compound & symmetry & experimental value & method & net magnetization [μB per atom] \\
\hline
K4Pu3SbS8 & R-3m & - & r2SCAN+rVV10 & 0.94 \\
Ti12PtAl3 & P4/mmm & - & r2SCAN & 0.00 \\
Cs2CuI3Br & No. 71 & - & r2SCAN+rVV10 & 0.07 \\
intermetallic ScNbFe4 & No. 216 & Sc0.5Nb0.5Fe2 (alloy, P63/mmc): saturation moment per atom = 0.1433 μB (4 K, magnetometry) & WC & 0.99 \\